DFT results

Sc6RhCu5 (Cmmm); r²SCAN; energy above hull: 3 meV/atom; cohesive energy: 4.49 eV/atom; states at Fermi level: 0.65 per eV per atom; unenhanced Sommerfeld coefficient: 18.5 mJ/(mol K²); density: 5.65 g/cm³
laitakarite (Bi4Se3) (R-3m); r2SCAN+rVV10, harmonic; top of the phonon spectrum by r2SCAN: 167 cm⁻¹; vibrational entropy at 298 K by r2SCAN: 341.6 J/(mol K); frequency of the most imaginary phonon by r2SCAN with dispersion forces (negative, or 0 if there is none): 0 cm⁻¹; vs experimental value: standard entropy = 391 J/(mol K) (powder, 298 K, EMF of concentration cells)
TiSiO4 (Cmmm); LDA; lowest optical phonon at the zone centre (negative if imaginary): 124.7 cm⁻¹; mean linear thermal expansion coefficient at 300 K: 4.605 10⁻⁶/K; mean Grüneisen parameter at 300 K: 1.225; heat capacity at constant pressure at 300 K: 99.24 J/(mol K); entropy at 298.15 K: 72.84 J/(mol K)
V3NiRu2 (Cmmm); r²SCAN; energy above hull: 79 meV/atom; cohesive energy: 5.45 eV/atom; states at Fermi level: 0.73 per eV per atom; unenhanced Sommerfeld coefficient: 10.38 mJ/(mol K²); density: 8.81 g/cm³
Nb13Ru3 (Amm2); r²SCAN; energy above hull: 29 meV/atom; cohesive energy: 6.57 eV/atom; states at Fermi level: 0.62 per eV per atom; unenhanced Sommerfeld coefficient: 23.4 mJ/(mol K²); density: 9.18 g/cm³
Zr3Pd2Ni2Bi2P2 (Pm); PBEsol+DMFT; electronic heat capacity coefficient γ: 8.44 mJ/(mol K²)
La2PtCuZn4 (Amm2); r²SCAN; energy above hull: 34 meV/atom; cohesive energy: 3.46 eV/atom; states at Fermi level: 0.41 per eV per atom; unenhanced Sommerfeld coefficient: 7.76 mJ/(mol K²); density: 8.50 g/cm³; formation energy with spin-orbit coupling: -0.537 eV/atom
Zn6InGa12 (R-3m); r²SCAN; energy above hull: 102 meV/atom; cohesive energy: 2.28 eV/atom; states at Fermi level: 0.37 per eV per atom; unenhanced Sommerfeld coefficient: 16.5 mJ/(mol K²); density: 6.54 g/cm³